Calculations on MoCa$_{3}$O$_{6}$ (R$\bar{3}$) with DFT (r2SCAN) yield a Frohlich coupling (hole) of 6.6 and a Frohlich coupling (electron) of 3.7.
With DFT (r2SCAN), we obtain for Hg$_{2}$Na$_{2}$TeSe (C2/m) (remark: without LO-TO splitting) a highest zone-center phonon frequency of 222 cm⁻¹.
With DFT (r2SCAN), we obtain for VMoO3 (R3c) a density of 6.12 g/cm³, an energy above competing phases of 52 meV/atom and a cohesive energy of 5.99 eV/atom.
Calculations on YCuOSe (P4/nmm) with DFT (r2SCAN) yield a strongest infrared line of 373 cm-1, a strongest infrared line's intensity of 1388 km/mol, a total infrared intensity of 2609 km/mol and a highest polar longitudinal frequency of 581 cm-1.
Calculations on BiY$_{6}$Se$_{3}$S$_{2}$ (C2/m) with DFT (r2SCAN) yield a colour CIELAB (L*) of 62, a colour CIELAB (a*) of 17, a colour CIELAB (b*) of 13 and a colour CIELAB (C*) of 21.
With hybrid DFT (HSE06), we obtain for CrSc$_{2}$K$_{3}$Se$_{6}$ (C2/m) a calculated least direct gap of 2.14 eV.
Calculations on Li replacing Ca (LiCa) in Ca$_{2}$GeSiN$_{4}$ (I$\bar{4}$) (site 2a: 0 0 0) with r2SCAN with HSE06 band edges (remark: further charges may be stable) yield a transition level above valence band (0/-1) of 0.57 eV and a transition level below conduction band (0/-1) of 4.44 eV.
With r2SCAN+rVV10 with HSE06 band edges, we obtain for the Ba vacancy (VBa) in In$_{5}$Ba$_{2}$P$_{5}$ (Pnma) (4c site (0.04, 0.25, 0.63), most favorable growth conditions for this defect) (remark: further charges may be stable) a formation energy with Fermi level in mid gap of 0.68 eV.
Calculations on Ca2Pt2Zn3 (C2/m) with DFT (r2SCAN) yield a colour CIELAB (L*) of 82, a colour CIELAB (a*) of 1, a colour CIELAB (b*) of 15 and a colour CIELAB (C*) of 15.
With DFT (r2SCAN), we obtain for CdO (cadmium monoxide) (I4/m) a formation energy of -1.1 eV per atom. When CdO (rock salt, Fm-3m) is measured, the formation enthalpy is -257 kJ/mol, or -1.33 eV/atom (298.15 K, dissolution calorimetry in 37% HCl).
Calculations on the neutral O vacancy (VO) in Co$_{10}$Ge$_{3}$O$_{16}$ (R$\bar{3}$m) with DFT (r2SCAN) yield a change of the net moment by a vacancy of 0.00 μB.
Calculations on ZnCu$_{2}$GeTe$_{2}$S$_{2}$ (C2) with hybrid DFT (HSE06) yield a calculated band gap of 1.0 eV.
With r2SCAN+rVV10, we obtain for rhombohedral cesium triiodogermanate an electron density of states mass of 0.35 m_e, an effective density of conduction states at 300 K of 5.1e+18 per cm³, a distance to the next conduction band of 0.22 eV, a hole mass of 0.13 m_e, a hole density of states mass of 0.12 m_e and an effective density of valence states at 300 K of 1.1e+18 per cm³.
Calculations on the (110) MnCr$_{3}$V surface (Cmmm) with DFT (r2SCAN) yield a surface energy of 2.6 J/m².
Calculations on non-crystalline (ZnO)$_{0.62}$(SiO$_{2}$)$_{0.31}$(Al$_{2}$O$_{3}$)$_{0.07}$ with DFT (r2SCAN) (remark: a learned potential made the glass) yield a static dielectric constant of 9.832.
With r2SCAN+U, we obtain for VLa$_{2}$CaO$_{6}$ (R$\bar{3}$) a mean electron effective mass of 7.00 electron masses.